Task: estimate the r2SCAN+U shifted to the HSE06 gap result for K2NaTiF6 (space group Immm).
Answer: refractive index along the a axis at 589 nm 1.45, n (E ∥ b, λ = 589 nm) 1.45 and index of refraction along c at a wavelength of 589 nm 1.44
In experiments on K2NaTiF6 (Fm-3m), the refractive index is 1.408 (powder, at 589 nm, optical microscopy).